DFT results

DFT-HSE06 gives cubic AuLaSe2 (No. 205) a calculated least direct gap of 2.40 eV.
r2SCAN+rVV10 predicts that zircon-type gadolinium vanadate has a calculated least direct gap of 3.37 eV.
DFT-HSE06 gives orthorhombic YCs3As2 (No. 72) a calculated least direct gap of 1.35 eV.
DFT-HSE06 predicts that Ti2(CN2)N2 (P-3m1) has a calculated least direct gap of 2.62 eV.
DFT-HSE06 predicts that InPaF6 (P42/m) has a calculated least direct gap of 2.87 eV.
DFT-r2SCAN gives Mn2TlAsTe (P4mm) a calculated least direct gap of 0.88 eV.
DFT-HSE06 gives rhombohedral Sr3As2O3Te3 (No. 160) a calculated least direct gap of 1.90 eV.
DFT-PBE predicts that orthorhombic lithium thioantimonate (Li3SbS4) (No. 31) has a calculated least direct gap of 2.18 eV.
r2SCANh gives CsCuS2 (Cmcm) a calculated least direct gap of 1.70 eV and a density of 3.28 g/cm³.
DFT-HSE06 predicts that orthorhombic zinc arsenide (Zn3As2) (No. 41) has a calculated least direct gap of 0.52 eV, a density of 5.55 g/cm³ and an energy above competing phases of 37 meV/atom. Experimentally, Zn3As2 (I41/acd) has a band gap of 1.0 eV. Experimentally, Zn3As2 (phase not stated) has a density of 5.53 g/cm³ (300 K).
r2SCAN+rVV10 predicts that CsInBr4 (I41/a) has a calculated least direct gap of 3.49 eV.
DFT-HSE06 predicts that orthorhombic ZrCuTlSe3 (No. 63) has a calculated least direct gap of 1.08 eV.
DFT-HSE06 predicts that monoclinic RbCs3O2 (No. 6) has a calculated least direct gap of 2.22 eV.
PBE0 gives Th(TeO3)2 (P21/c) a calculated least direct gap of 5.89 eV, a calculated band gap with spin-orbit coupling of 5.79 eV and a density of 6.55 g/cm³. Measurements on Th(TeO3)2 (cubic) find a density of 5.95 g/cm³ (X-ray density, powder X-ray diffraction).
DFT-HSE06 predicts that orthorhombic Hg3Cs2Te4 (No. 60) has a calculated least direct gap of 1.86 eV.
DFT-HSE06 gives hexagonal AuSiP (No. 186) a calculated least direct gap of 1.65 eV, a density of 6.96 g/cm³ and an energy above competing phases of -103 meV/atom.
r2SCAN+D4 gives trigonal AlGa2Se3Br2 (No. 164) a calculated least direct gap of 0.89 eV.
DFT-HSE06 predicts that rhombohedral LiBe2BO3F2 (No. 155) has a calculated least direct gap of 8.17 eV.
DFT-HSE06 predicts that monoclinic ScNaO2 (No. 15) has a calculated least direct gap of 5.64 eV.
DFT-HSE06 gives delafossite copper gallium oxide a calculated least direct gap of 3.88 eV. Measurements on CuGaO2 (Pna21) find a band gap of 1.47 eV (powder, diffuse reflectance absorption edge).
HSEsol predicts that cubic Cs2SbBr6Cl (No. 225) has a calculated least direct gap of 1.79 eV, a density of 4.19 g/cm³ and an energy above competing phases of 69 meV/atom.
DFT-HSE06 gives tetragonal TaTlCs2S4 (No. 121) a calculated least direct gap of 3.73 eV.
DFT-HSE06 gives RbIBr2 (Pnma) a calculated least direct gap of 3.05 eV and a calculated band gap with spin-orbit coupling of 2.88 eV.
DFT-HSE06 predicts that monoclinic CdNa2GeO4 (No. 7) has a calculated least direct gap of 3.98 eV.
DFT-HSE06 predicts that hexagonal LaCaKH6 (No. 174) has a calculated least direct gap of 4.35 eV.
DFT-HSE06 gives beta-vanadium pentoxide (No. 11) a calculated least direct gap of 3.22 eV. When V2O5 (Pmmn) is measured, the smallest direct gap is 2.3 eV (powder, diffuse reflectance).
r2SCAN+rVV10 predicts that monoclinic VCoF8 (No. 4) has a calculated least direct gap of 1.23 eV.
DFT-HSE06 gives tetragonal lutetium oxychloride (LuOCl) (No. 129) a calculated least direct gap of 6.15 eV, a density of 6.66 g/cm³ and an energy above competing phases of 73 meV/atom.
r2SCAN+U gives orthorhombic Li2Co2S3O12 (No. 42) a calculated least direct gap of 3.69 eV.
DFT-HSE06 gives tetragonal thallium tetrafluoroaluminate (TlAlF4) (No. 123) a calculated least direct gap of 5.51 eV.
DFT-HSE06 predicts that CsHg4Cl5 (P4/nmm) has a calculated least direct gap of 3.45 eV.
r2SCANh predicts that monoclinic Ba2CdB2O6 (No. 12) has a calculated least direct gap of 4.89 eV, a density of 5.61 g/cm³ and an energy above competing phases of -30 meV/atom.